{"formula": "AuCu2Mg", "sg": "I-4m2, no. 119", "xc": "HSE06 hybrid DFT", "remark": "without LO-TO splitting", "highest-frequency Γ mode without LO–TO splitting [1/cm]": 274}
{"formula": "InMo4S8", "sg": "F-43m, no. 216", "xc": "r2SCAN meta-GGA", "remark": "has imaginary modes; without LO-TO splitting", "highest-frequency Γ mode without LO–TO splitting [1/cm]": 462}
{"formula": "Pb2Fe2OS2F2", "sg": "I4/mmm, no. 139", "case": "P = 6 GPa", "xc": "r2SCAN meta-GGA", "remark": "without LO-TO splitting", "highest-frequency Γ mode without LO–TO splitting [1/cm]": 577}
{"formula": "MoNi2", "sg": "P6/mmm, no. 191", "xc": "MACE-MPA-0 (machine-learned potential)", "remark": "without LO-TO splitting", "highest-frequency Γ mode without LO–TO splitting [1/cm]": 288}
{"formula": "SrRhGe3", "sg": "I4mm, no. 107", "case": "P = 5 GPa", "xc": "DFT (PBEsol)", "remark": "without LO-TO splitting", "highest-frequency Γ mode without LO–TO splitting [1/cm]": 269}
{"formula": "K2NaAgF6", "sg": "Fm-3m, no. 225", "xc": "SevenNet-0 (machine-learned potential)", "remark": "without LO-TO splitting", "highest-frequency Γ mode without LO–TO splitting [1/cm]": 476}
{"formula": "PdAuZn", "sg": "Cm, no. 8", "case": "ε_biax = -2.25% in the (001) plane, all other strains zero", "xc": "DFT (PBEsol)", "remark": "without LO-TO splitting", "highest-frequency Γ mode without LO–TO splitting [1/cm]": 220}
{"formula": "Zn5S2SeTe2", "sg": "C2/m", "xc": "r2SCAN meta-GGA", "remark": "without LO-TO splitting", "highest-frequency Γ mode without LO–TO splitting [1/cm]": 260}
{"formula": "BaBiBSe4", "sg": "C2/m", "xc": "r²SCAN+rVV10", "remark": "has imaginary modes; without LO-TO splitting", "highest-frequency Γ mode without LO–TO splitting [1/cm]": 799}
{"formula": "Ru2Sb3P", "sg": "Pm, no. 6", "xc": "r2SCAN meta-GGA", "remark": "without LO-TO splitting", "highest-frequency Γ mode without LO–TO splitting [1/cm]": 372}
{"formula": "Cs3AuI2", "sg": "I4/mmm, no. 139", "xc": "r²SCAN+D3(BJ)", "remark": "without LO-TO splitting", "highest-frequency Γ mode without LO–TO splitting [1/cm]": 76}
{"formula": "Sr3TaAs3O", "sg": "Pnma, no. 62", "xc": "r²SCAN+rVV10", "remark": "without LO-TO splitting", "highest-frequency Γ mode without LO–TO splitting [1/cm]": 676}
{"formula": "defect chalcopyrite CdIn2Te4", "xc": "r²SCAN+rVV10", "remark": "without LO-TO splitting", "highest-frequency Γ mode without LO–TO splitting [1/cm]": 177, "experiment": "CdIn2Te4 (I-42m): highest zone-centre phonon = 169 cm⁻¹ (infrared reflectivity)"}
{"formula": "SrLa2IrO6", "sg": "P21/c, no. 14", "xc": "r2SCAN meta-GGA", "remark": "has imaginary modes; without LO-TO splitting", "highest-frequency Γ mode without LO–TO splitting [1/cm]": 641}
{"formula": "CdAl3N", "sg": "Pm-3m, no. 221", "xc": "HSE06 hybrid DFT", "remark": "without LO-TO splitting", "highest-frequency Γ mode without LO–TO splitting [1/cm]": 373}
{"formula": "BaSrCa2Sb2O", "sg": "I4mm", "case": "-1.2% biaxial strain in the (001) plane", "xc": "DFT (PBEsol)", "remark": "without LO-TO splitting", "highest-frequency Γ mode without LO–TO splitting [1/cm]": 294}